Pr
Ionization energy: 5.47 eV

As
Ionization energy: 9.79 eV